At the optB86b-vdW level, GaRu₃C (Pm3̄m) shows a Poisson's ratio from the Hill-averaged bulk and shear moduli of 0.292, a longitudinal sound speed in the polycrystalline material of 6.592 km/s, an aggregate shear-wave velocity V_S of 3.572 km/s and a Θ_D (elastic) of 506.7 K.
According to PET-OMAD-S (machine-learned potential), fcc Pd has a Poisson's ratio from the Hill-averaged bulk and shear moduli of 0.425, a longitudinal sound speed in the polycrystalline material of 4.526 km/s, an aggregate shear-wave velocity V_S of 1.631 km/s and a Θ_D (elastic) of 226.0 K. Experimentally, it has a Poisson's ratio of 0.38 (polycrystalline average), a longitudinal speed of sound of 4540 m/s (fcc, 293 K), a transverse speed of sound of 1900 m/s (fcc) and a Debye temperature of 271 K (calorimetric, low-temperature limit).
According to PET-OMAD-S (machine-learned potential), NaCl-type BaS has a Poisson's ratio from the Hill-averaged bulk and shear moduli of 0.274, a longitudinal sound speed in the polycrystalline material of 4.170 km/s, an aggregate shear-wave velocity V_S of 2.327 km/s and a Θ_D (elastic) of 243.1 K.
At the PBEsol level, 3C-SiC (uniaxial [110] strain of +1%) shows a Poisson's ratio from the Hill-averaged bulk and shear moduli of 0.166, a longitudinal sound speed in the polycrystalline material of 12.04 km/s, an aggregate shear-wave velocity V_S of 7.619 km/s and a Θ_D (elastic) of 1143 K. As measured, unstrained SiC (3C, F-43m) has a Debye temperature of 1200 K. As measured, unstrained SiC (cubic, F-43m) has a longitudinal speed of sound of 11.2 km/s. As measured, unstrained SiC (phase not stated) has a transverse speed of sound of 7485 m/s, or 7.485 km/s (ceramic). As measured, unstrained SiC (β, cubic, F-43m) has a Poisson's ratio of 0.16 (polycrystal, chemical vapor deposited).
At the LDA level, AlN (F4̄3m) shows a Poisson's ratio from the Hill-averaged bulk and shear moduli of 0.262, a longitudinal sound speed in the polycrystalline material of 10.58 km/s, an aggregate shear-wave velocity V_S of 6.006 km/s and a Θ_D (elastic) of 914.0 K. In the lab, AlN (P63mc) shows a Poisson's ratio of 0.24 (ceramic), a longitudinal speed of sound of 10.72 km/s (ceramic, hot pressed, 2 um grains, 1% voids) and a transverse speed of sound of 6.27 km/s (ceramic, density 3.23 g/cm3). In the lab, AlN (wurtzite, P63mc) shows a Debye temperature of 1150 K.
According to PBEsol, antifluorite Na₂S (at 1.5 GPa) has a Poisson's ratio from the Hill-averaged bulk and shear moduli of 0.272, a longitudinal sound speed in the polycrystalline material of 5.591 km/s, an aggregate shear-wave velocity V_S of 3.131 km/s and a Θ_D (elastic) of 370.6 K.
According to PBEsol, zinc-blende SiGe (F4̄3m) has a Poisson's ratio from the Hill-averaged bulk and shear moduli of 0.214, a Vickers hardness H_V from an empirical formula of 8.660 GPa, a longitudinal sound speed in the polycrystalline material of 6.327 km/s, an aggregate shear-wave velocity V_S of 3.815 km/s and a Θ_D (elastic) of 453.6 K.
At the r2SCAN+rVV10 level, fluorite CdF2 (Fm-3m) shows a Poisson's ratio from the Hill-averaged bulk and shear moduli of 0.362, a longitudinal sound speed in the polycrystalline material of 5.096 km/s, an aggregate shear-wave velocity V_S of 2.368 km/s and a Θ_D (elastic) of 337.7 K. When CdF2 (Fm-3m) is measured, the Poisson's ratio is 0.36 (fluorite, 295 K, Hill average of single-crystal constants, ultrasonic pulse), the longitudinal speed of sound is 4.829 km/s (fluorite, 295 K, Hill average of single-crystal constants, ultrasonic pulse), the transverse speed of sound is 2.26 km/s (fluorite, 295 K, Hill average of single-crystal constants, ultrasonic pulse) and the Debye temperature is 328 K.
According to PBEsol, TiTaAl₂ (Pmmm) has a Poisson's ratio from the Hill-averaged bulk and shear moduli of 0.286, a longitudinal sound speed in the polycrystalline material of 5.702 km/s, an aggregate shear-wave velocity V_S of 3.120 km/s and a Θ_D (elastic) of 410.8 K.
At the LDA level, Pb₂TiSnO₆ (Fm3̄m) shows a Poisson's ratio from the Hill-averaged bulk and shear moduli of 0.345, a longitudinal sound speed in the polycrystalline material of 5.604 km/s, an aggregate shear-wave velocity V_S of 2.728 km/s and a Θ_D (elastic) of 392.6 K.
At the PBE level, MnCdV₂O₇ (C2) shows a Poisson's ratio from the Hill-averaged bulk and shear moduli of 0.385, a longitudinal sound speed in the polycrystalline material of 5.053 km/s, an aggregate shear-wave velocity V_S of 2.183 km/s and a Θ_D (elastic) of 307.5 K.
According to PET-OMAD-S (machine-learned potential), L12 PtCu₃ has a Poisson's ratio from the Hill-averaged bulk and shear moduli of 0.354, a longitudinal sound speed in the polycrystalline material of 4.509 km/s, an aggregate shear-wave velocity V_S of 2.144 km/s and a Θ_D (elastic) of 310.9 K.
According to PBEsol, L12 YPt₃ (Pm3̄m) has a Poisson's ratio from the Hill-averaged bulk and shear moduli of 0.306, a longitudinal sound speed in the polycrystalline material of 4.330 km/s, an aggregate shear-wave velocity V_S of 2.290 km/s and a Θ_D (elastic) of 297.8 K.
At the PBEsol level, rock-salt SnTe (Fm3̄m) shows a Poisson's ratio from the Hill-averaged bulk and shear moduli of 0.228, a longitudinal sound speed in the polycrystalline material of 3.684 km/s, an aggregate shear-wave velocity V_S of 2.186 km/s and a Θ_D (elastic) of 229.5 K. When it is measured, the Poisson's ratio is 0.267 (isotropic average of measured elastic constants), the longitudinal speed of sound is 3005 m/s, or 3.005 km/s, the transverse speed of sound is 1838 m/s and the Debye temperature is 140 K (cubic).
At the PBEsol level, Ti₃CoSi₈ (Pm3̄m) shows a Poisson's ratio from the Hill-averaged bulk and shear moduli of 0.371, a longitudinal sound speed in the polycrystalline material of 6.348 km/s, an aggregate shear-wave velocity V_S of 2.878 km/s and a Θ_D (elastic) of 382.6 K.
According to PBE, cubic ZnSe (at 1 GPa) has a Poisson's ratio from the Hill-averaged bulk and shear moduli of 0.307, a longitudinal sound speed in the polycrystalline material of 4.342 km/s, an aggregate shear-wave velocity V_S of 2.292 km/s and a Θ_D (elastic) of 267.5 K. Experiment gives ZnSe (F-43m) at ambient pressure a longitudinal speed of sound of 4.27 km/s (298 K), a transverse speed of sound of 2.46 km/s and a Debye temperature of 275 K (low-temperature limit). Experiment gives ZnSe (sphalerite, F-43m) at ambient pressure a Poisson's ratio of 0.28 (CVD material).
At the PET-OMAD-S (machine-learned potential) level, fcc Cu shows a Poisson's ratio from the Hill-averaged bulk and shear moduli of 0.347, a longitudinal sound speed in the polycrystalline material of 4.869 km/s, an aggregate shear-wave velocity V_S of 2.354 km/s and a Θ_D (elastic) of 350.8 K. In experiments on it, the Poisson's ratio is 0.34 (polycrystal, 295 K), the longitudinal speed of sound is 5.01 km/s (298 K), the transverse speed of sound is 2325 m/s (293 K) and the Debye temperature is 315 K (3-layer polytype, calorimetric, Debye curve fitted where Cm = half of 3R).
At the LDA level, zinc-blende AlP (F4̄3m) shows a Poisson's ratio from the Hill-averaged bulk and shear moduli of 0.277, a Vickers hardness H_V from an empirical formula of 7.098 GPa, a longitudinal sound speed in the polycrystalline material of 7.987 km/s, an aggregate shear-wave velocity V_S of 4.437 km/s and a Θ_D (elastic) of 540.6 K. In the lab, it shows a microindentation hardness of 5.5 GPa and a Debye temperature of 687 K (300 K).
At the PBEsol level, half-Heusler YPtSb shows a Poisson's ratio from the Hill-averaged bulk and shear moduli of 0.293, a longitudinal sound speed in the polycrystalline material of 4.327 km/s, an aggregate shear-wave velocity V_S of 2.342 km/s and a Θ_D (elastic) of 272.9 K. As measured, it has a longitudinal speed of sound of 4.409 km/s (polycrystal, 92.4% dense, ultrasonic pulse echo), a transverse speed of sound of 2.512 km/s (polycrystal, 92.4% dense, ultrasonic pulse echo) and a Debye temperature of 283 K (polycrystal, 92.4% dense, from elastic constants, from ultrasonic pulse-echo speeds of sound).
At the PBE level, rock-salt NaI shows a Poisson's ratio from the Hill-averaged bulk and shear moduli of 0.269, a longitudinal sound speed in the polycrystalline material of 2.744 km/s, an aggregate shear-wave velocity V_S of 1.543 km/s and a Θ_D (elastic) of 156.9 K. Experiment gives it a Poisson's ratio of 0.271 (rock salt, single crystal, 295 K, Hill average of single-crystal constants, ultrasonic pulse), a longitudinal speed of sound of 2.731 km/s (NaCl structure, polycrystal, derived from elastic constants and density, VRH average), a transverse speed of sound of 1.518 km/s (NaCl structure, polycrystal, derived from elastic constants and density, VRH average) and a Debye temperature of 167.5 K (from elastic constants, limit at 0 K).
According to PBEsol, β-GaN has a Poisson's ratio from the Hill-averaged bulk and shear moduli of 0.262, a longitudinal sound speed in the polycrystalline material of 7.345 km/s, an aggregate shear-wave velocity V_S of 4.170 km/s and a Θ_D (elastic) of 614.0 K. In experiments on GaN (P63mc), the longitudinal speed of sound is 7.8 km/s (from the single-crystal elastic constants), the transverse speed of sound is 4.444 km/s (single crystal, average of measured single-crystal elastic constants) and the Debye temperature is 608 K. In experiments on GaN (wurtzite, P63mc), the Poisson's ratio is 0.23.
At the PET-OMAD-S (machine-learned potential) level, rock-salt LiBr shows a Poisson's ratio from the Hill-averaged bulk and shear moduli of 0.237, a longitudinal sound speed in the polycrystalline material of 3.894 km/s, an aggregate shear-wave velocity V_S of 2.287 km/s and a Θ_D (elastic) of 279.0 K. In experiments on it, the Poisson's ratio is 0.267 (single crystal, 300 K), the longitudinal speed of sound is 3.613 km/s (rock salt, 300 K, Hill average of single-crystal elastic constants, ultrasonic pulse), the transverse speed of sound is 2.07 km/s (at 298 K) and the Debye temperature is 340 K (from measurements near half the Debye temperature).
At the PBEsol level, B3 AlAs shows a Poisson's ratio from the Hill-averaged bulk and shear moduli of 0.267, a Vickers hardness H_V from an empirical formula of 5.995 GPa, a longitudinal sound speed in the polycrystalline material of 5.807 km/s, an aggregate shear-wave velocity V_S of 3.273 km/s and a Θ_D (elastic) of 382.1 K. When it is measured, the Poisson's ratio is 0.26 (zincblende), the Knoop hardness is 4.95 GPa (zincblende, 300 K), the longitudinal speed of sound is 5.7 km/s (approximate, derived from GaAs/AlAs superlattice line frequencies with elastic model, along growth axis, Raman folded acoustic phonons) and the Debye temperature is 417 K (cubic, 300 K).